| compound | symmetry | system | theory | remark | result | lab value |
|---|---|---|---|---|---|---|
| TlCeCr2O8 | C2/m | - | r2SCAN+U | - | magnetisation μ_0M 0.053 T | - |
| Be₂Co₃Si | P3̄m1, trigonal | - | r²SCAN | - | bare conduction-electron plasma energy E_p 5.29 eV; lowest principal unscreened plasma frequency 5.18 eV; lowest plasmon excitation energy 22.68 eV; solar absorptance of an opaque sample 45 %; luminous transmittance of a 10 nm thick film 25 %; spectral width of the hyperbolic regime 0.00 eV | - |
| FeMg₃Y₄ | P4/mmm, tetragonal | - | r²SCAN | - | principal component of the electric field gradient at the iron site 7.76 ×10²¹ V/m²; η of the EFG at Fe 0.00 | - |
| InCu₃Sr₂ | Fmmm, orthorhombic | - | r²SCAN | - | plasma frequency ω_p 4.05 eV; v_F,rms 4.98 ×10⁵ m/s; bulk resistivity × electron mean free path 17.7 ×10⁻¹⁶ Ω m²; ω_p,min 2.30 eV; highest plasma frequency ω_p in any direction 4.71 eV; best-axis ρλ 13.5 ×10⁻¹⁶ Ω m² | - |
| BaCaAg2P2 | P-3m1 | - | r²SCAN | - | minimum silver–phosphorus bond distance d_min 2.55 Å; minimum calcium–silver bond distance d_min 3.12 Å; minimum barium–phosphorus bond distance d_min 3.40 Å | - |
| CuAgSrSiSe₄ (001) | I4̄, tetragonal | - | r2SCAN+rVV10 | may be polar | surface energy 0.69 J/m2 | - |
| Sr6ZrO8 | Fm-3m | O vacancy, site 24e at 0.21 0 0, in the growth that favours it most | r2SCAN with HSE06 band edges | further charges may be stable | formation energy with the Fermi level at midgap -0.76 eV | - |
| CaCu3Ga2 | P6/mmm | (11-21) surface | r²SCAN | - | surface energy 1.04 J/m2 | - |
| SrCu2Al9 | I41/amd | - | r²SCAN | - | ρ × λ (worst axis) 21.5 ×10⁻¹⁶ Ω m² | - |
| La4NiSn8 | Pmm2 | (010) surface, ending in half a plane of La2Sn4 over La2NiSn4 | r²SCAN | - | average surface energy 0.93 J/m2; azimuthally averaged mean surface stress (tensile > 0) 0.2 N/m | - |
| V₂NbC | Cmcm, orthorhombic | - | PBEsol | - | DOS within ~0.2 eV of E_F 0.524 states/eV per atom | - |
| Ta₂Cu₃Tl₃S₈ | C2, monoclinic | point defect W_{Ta} | r2SCAN+rVV10 with HSE06 band edges | - | unpaired electron number in the q = +1 state 0.00; unpaired electron number in the q = 0 state 1; unpaired electron number in the q = -1 state 2 | - |
| Bi2Fe4O9 | Pbam | - | LDA | - | atomic volume 11.8 Å³ per atom | volume = 13.34 Å³/atom (diffraction) |
| hexagonal GST-147 (0001) | P3̄m1, trigonal | top layer Te, then Sb, Te and Sb, from the bulk band edges | HSE06 | - | surface electron affinity 4.17 eV | - |
| Rh₃MgTl₂F₁₂ | R3̄m, rhombohedral | - | r²SCAN | - | avg. Bader vol. (Tl) 34.1 Å3; avg. Bader vol. (Mg) 4.4 Å3; avg. Bader vol. (Rh) 12.9 Å3; avg. Bader vol. (F) 14.1 Å3 | - |
| CuScLa₂ | P4mm, tetragonal | - | PET-OMat-S (machine-learned potential) | - | atomic volume 26.7 Å³ per atom | - |
| Al₃Pt₂PdZr₃ | P6̄2m, hexagonal | - | r²SCAN | - | principal component of the electric field gradient at the zirconium site 5.14 ×10²¹ V/m²; η of the EFG at Zr 0.68; absolute value of the nuclear quadrupole coupling constant of zirconium 21.9 MHz; max. NQR freq. (Zr) 6.11 MHz; principal component of the electric field gradient at the palladium site 7.54 ×10²¹ V/m²; η of the EFG at Pd 0.00 | - |
| Bi₂Ge₂Se₅ | P3̄m1, trigonal | - | r2SCAN+rVV10 | - | mean net atomic charge of Bi from Bader analysis 1.07 e; mean net atomic charge of Ge from Bader analysis 0.74 e; mean net atomic charge of Se from Bader analysis -0.72 e | - |
| SnCu₂Pt₅ | Pbam, orthorhombic | - | r²SCAN | - | density of states at the Fermi level with spin-orbit coupling 0.58 per eV per atom | - |
| Sc4MgCu5 | P4/mmm | - | r²SCAN | - | ΔH_f -0.23 eV/atom | - |
| AlCuAgMn | F4̄3m, cubic | +2% biaxial strain in the (001) plane | mBEEF | - | DOS within ~0.2 eV of E_F 0.345 states/eV per atom; ⟨v_F⟩ 8.005 10⁵ m/s; spin polarization near the Fermi level -24.78 %; maximum site-projected spin moment 3.978 μ_B | - |
| NiCo₃Sb₁₂ | R3̄, rhombohedral | - | r²SCAN | - | cobalt 3d density of states at the Fermi energy per eV per cobalt atom 0.52; nickel 3d density of states at the Fermi energy per eV per nickel atom 0.57; antimony 5s density of states at the Fermi energy per eV per antimony atom 0.053; antimony 5p density of states at the Fermi energy per eV per antimony atom 0.14 | - |
| ZrTi4Pd5 | P4/mmm | - | r²SCAN | - | minimum titanium–palladium bond distance d_min 2.74 Å; minimum Zr–Zr interatomic distance 2.88 Å | - |
| CrY₃BeS₇ | P6₃, hexagonal | point defect P_{S} (site 2 of 3), 1 in 14 | TASK | not the ground state | net magnetic moment of the simulation cell (spin only) 5 μ_B; maximum site-projected spin moment 3.228 μ_B | - |
| InAl3As4 | P-43m | - | r²SCAN | - | square root of the per-axis mean-square displacement (MSD) of In at 0 K 0.040 Å; square root of the per-axis mean-square displacement (MSD) of Al at 0 K 0.052 Å; square root of the per-axis mean-square displacement (MSD) of As at 0 K 0.041 Å | - |
| NiLa₂P₂ | I4/mmm, tetragonal | +1.5% biaxial strain in the (100) plane | PBEsol | - | DOS within ~0.2 eV of E_F 0.293 states/eV per atom; ΔE vs. the undeformed cell 4.098 meV/atom; mean biaxial stress (tension positive) 1.826 GPa | - |
| monoclinic tungsten dioxide | P2₁/c, monoclinic | - | PBE+D3 | - | atomic volume 11.2 Å³ per atom | volume = 11.09 Å³/atom (diffraction) |
| ordered SnTe₀.₇₅Se₀.₂₅ | P2/c, monoclinic | - | r2SCAN+rVV10 | - | tin 5s density of states at the Fermi energy per eV per tin atom 0.00; tin 5p density of states at the Fermi energy per eV per tin atom 0.005; tellurium 5s density of states at the Fermi energy per eV per tellurium atom 0.001; tellurium 5p density of states at the Fermi energy per eV per tellurium atom 0.001; selenium 4p density of states at the Fermi energy per eV per selenium atom 0.001 | - |
| CmO(OH) | P2₁/m, monoclinic | - | r²SCAN | - | conduction-band effective mass 0.46 m_e | - |
| HfZrO4 | Pc | Al on Zr's site next to Ta on Hf's site, an ordered alloy | HSE06 | the host may rearrange around Al_Zr–Ta_Hf(+2); the host may rearrange around Al_Zr(+1) | binding energy (positive means attraction) for (Al_{Zr}–Ta_{Hf}) (q = +2) formed from Al_{Zr} (q = +1) + Ta_{Hf} (q = +1) 0.10 eV | - |
| ZrGe₂O₆ (101) | P4₂/mnm, tetragonal | - | r²SCAN | - | surface energy 0.59 J/m2 | - |
| Mg2ZnS3 | Cmc21 | temperature: 300 | derived from AMSET without the carriers' screening of phonons (r2SCAN's bands fitted to HSE06's, with spin-orbit coupling), and from the phonons' Boltzmann equation (r2SCAN+rVV10) | - | figure of merit zT at 600 K and optimal hole doping, with κ_l scaled from its 300 K value 0.065 | - |